Simulation summary

| formula | symmetry | system | method | remark | result | measured |
|---|---|---|---|---|---|---|
| RhNb$_{3}$ | Fm$\bar{3}$m, cubic | - | HISS | - | atomic volume 16.4 Å^3/atom | RhNb3 (Pm-3n): volume 16.73 Å³/atom (diffraction) |
| CaGe2O5 | P-1 | Al on Ge's site, site 1a at 0 0 0 | r2SCAN with HSE06 band edges | further charges may be stable | unpaired electron count at charge 0 1; unpaired electron count at charge -1 0.00 | - |
| TaO$_{5}$P | Cc, monoclinic | - | DFT (r2SCAN) | - | hydrostatic pressure coefficient of the energy gap -0.8 meV/GPa; computed hydrostatic deformation potential of the gap (dE_g/dlnV) 0.04 eV; computed hydrostatic deformation potential of the lowest direct gap (dE/d ln V) 0.04 eV; bulk modulus B 49.7 GPa | - |
| CuPd2O4 | Fd-3m | - | r2SCAN+U | - | orbital-resolved DOS at E$_{F}$ for Cu 3d (eV⁻¹ per Cu atom) 0.18; orbital-resolved DOS at E$_{F}$ for Pd 4d (eV⁻¹ per Pd atom) 0.76; orbital-resolved DOS at E$_{F}$ for O 2p (eV⁻¹ per O atom) 0.32 | - |
| P$\bar{4}$m2 InGaAs$_{2}$(100) [zincblende (110)] covered by P3$_{2}$21 SiO$_{2}$(01$\bar{1}$1) | - | - | r2SCAN+rVV10 | - | closest atomic contact across the interface 1.83 Å | - |
| Au$_{6}$MgLi$_{5}$ | P2/m, monoclinic | - | DFT (r2SCAN) | - | unscreened Drude plasma frequency ħω_p 7.34 eV; smallest principal Drude plasma energy ħω_p 7.07 eV; energy of the lowest-lying plasmon 7.45 eV; quasi-static Q$_{LSPR}$ (−ε$_{1}$/ε$_{2}$) at 633 nm 1.4; solar-weighted absorptance of an optically thick sample 19 %; visible light transmission (VLT) through a 10 nm film 26 % | - |
| AgY$_{2}$La | P4/mmm, tetragonal | - | DFT (r2SCAN) | - | orbital-resolved DOS at E$_{F}$ for La 5d (eV⁻¹ per La atom) 1.33; orbital-resolved DOS at E$_{F}$ for La 4f (eV⁻¹ per La atom) 0.13; orbital-resolved DOS at E$_{F}$ for Y 4d (eV⁻¹ per Y atom) 1.24; orbital-resolved DOS at E$_{F}$ for Ag 4d (eV⁻¹ per Ag atom) 0.11 | - |
| geikielite (TiMgO$_{3}$) | R$\bar{3}$, rhombohedral | fluorine incorporated on the oxygen sublattice | r2SCAN with HSE06 band edges | further charges may be stable | ZPL position for hole capture by a center of charge 0 4.02 eV; reorganisation energy λ for hole capture by a centre of charge 0 0.98 eV; mean energy of the phonons coupled to hole capture by a centre of charge 0 73 meV; lower bound to the Huang-Rhys S factor for hole capture at a centre in charge state 0 13.5; classical barrier ΔE$_{b}$ for non-radiative hole capture in the 0 charge state 2.36 eV; PL band maximum ħω_max for radiative capture of a VBM hole in charge state 0 3.04 eV | - |